Simulation summary

GaMg₂Zn [P4/mmm] / DFT (r2SCAN) / width of the photon-energy range with hyperbolic dispersion: 0.00 eV / mean imaginary dielectric constant ε₂ due to interband transitions at wavelengths of 800 to 2500 nm: 32
Nb₂O₈ZnZr [P2], Al_Zr defect, defect formation energy minimized over growth conditions / r2SCAN with HSE06 band edges (remark: further charges may be stable) / formation energy (E_F = E_g/2): 0.37 eV
F-43m BeSe(110) with a P6₃/mcm Ti₅Si₃(10-10) overlayer / r2SCAN+rVV10 (remark: this method failed a lab check: work of separation) / interfacial work of separation: 1.89 J m⁻²
Bi2S2Se [Immm], (010) surface, 5.5 Å film / N12-SX / valence band maximum below the vacuum level: 5.63 eV
Ba₃Bi₂FeO₉ [P-3m1], external pressure of 6 GPa / DFT (PBEsol) / electronic DOS in a window of about ±0.4 eV centered on the Fermi energy: 0.252 states/eV per atom / spin polarization near the Fermi level: -55.42 % / largest local spin magnetic moment μ_spin: 2.617 Bohr magnetons
C₁₉H₁₅N₃ [P-1] / r2SCAN+rVV10 shifted to the HSE06 gap / n_∞: 1.84 / optical permittivity ε_opt: 3.40 / refractive index at a wavelength of 589 nm: 1.91 / static electronic birefringence: 0.340 / optical anisotropy Δn (589 nm): 0.400 / Abbe coefficient: 17
BaNi₂O₆Si [P1] / r2SCAN+U / mean atomic volume: 12.4 Å³/atom
MgSe₃Zn₂ [Cc] / r2SCANh / optical permittivity ε_opt: 5.32 / lowest optical phonon frequency at Γ: 56 cm-1 / highest zone-centre phonon wavenumber with the longitudinal-optical (LO) correction: 319 cm-1
Cr₂Ga₀.₂₅Ge₀.₇₅C [P6₃/mmc], configurationally random alloy / DFT (r2SCAN) / site-averaged size of the atomic-sphere spin moment on chromium: 1.89 Bohr magnetons / site-averaged size of the atomic-sphere spin moment on germanium: 0.10 Bohr magnetons / site-averaged size of the atomic-sphere spin moment on gallium: 0.08 Bohr magnetons
AgCuGa₂Se₄ [I-4], Cu_Ga defect, 2d site at (0, 0.5, 0.75) / r2SCAN with HSE06 band edges (remark: further charges may be stable) / (-/2-) level relative to the valence band maximum: 1.12 eV / (-/2-) level's depth below the conduction band minimum: 0.18 eV
R-3m Ba₃V₂O₈(01-12) with a C2/m CuAl(001) overlayer / r2SCAN+rVV10 (remark: this method failed a lab check: work of separation) / interfacial work of separation: 1.04 J m⁻²
stannite Cu2ZnSiTe4 [I-42m] / SCAN+rVV10 / ΔH_f: -0.16 eV/atom
Al₅CaPdPt [Imm2] / DFT (r2SCAN) / R at λ = 450 nm: 58 % / R at λ = 550 nm: 55 % / R at λ = 633 nm: 56 % / R at λ = 650 nm: 57 %
Fm-3m CoSi2(111) on I-4 Zr3Te(101) / r2SCAN+rVV10 / interfacial work of separation: 2.94 J m⁻² / shortest interatomic distance across the interface: 2.49 Å / contact potential difference Φ(film) − Φ(substrate): 1.70 eV
Be₃Al₂Si₆O₁₈ beryl / r2SCAN+SOC / E_g (r2SCAN+SOC): 6.14 eV [observed: band gap 8.9 eV (single crystal, 300 K, estimate from VUV reflection and luminescence excitation spectra)]
Ga₂Sn₃Sr₃ [Cmcm] / DFT (r2SCAN) / Im ε_inter at ħω = 0.5 eV: 44 / Im ε_inter at ħω = 0.75 eV: 29 / Im ε_inter at ħω = 1 eV: 24 / Im ε_inter at ħω = 1.25 eV: 19 / Im ε_inter at ħω = 1.5 eV: 17 / Im ε_inter at ħω = 2 eV: 21